Calculated properties

## PtCrGeO6 (P42nm)
r2SCAN results
sizes of spin moments (with spin-orbit coupling, Cr): 1.85 μB
net spin moment (with spin-orbit coupling): 2.01 μB per formula unit

## Cu3TaTeSe2S (Cm)
r2SCAN results
remark: signs depend on the cell's orientation
Pockels coefficient (r53): 0.53 pm/V
Pockels coefficient (r31): 0.28 pm/V
Pockels coefficient (r33): -0.06 pm/V
Pockels coefficient (r11): 0.03 pm/V

## LaPtSbO6 (P312), T = 300 K
r2SCAN results
frequency below which heat is carried (50%): 66 cm-1
frequency below which heat is carried (90%): 164 cm-1

## AlInAs2(100) [zincblende (110)] on top of ZnSe(110)
r²SCAN+rVV10 with dielectric-dependent hybrid r²SCAN band edges results
remark: not checked against measurements
valence offset (film less substrate): 1.10 eV
conduction offset (film less substrate): -0.05 eV

## Cu2Cd0.9Zn0.1GeTe4 (I-42m), random alloy
r²SCAN+rVV10 results
volume: 28 Å³/atom

## Na3InSb2 (P21/c)
r²SCAN+rVV10 results
volume: 28 Å³/atom
measured: volume 28.38 Å³/atom (diffraction)

## (001)-oriented NiV2O6·4H2O surface (C2/c), H-terminated, with O (out of VO2H2), O, VOH2 (out of VO2H2) and 2 O beneath, from the bulk band edges
r²SCAN+U results
surface ionization energy: 7.5 eV

## Tl3InBr4 (I4/mmm)
r²SCAN+rVV10 results
distance to the next valence band: 0.66 eV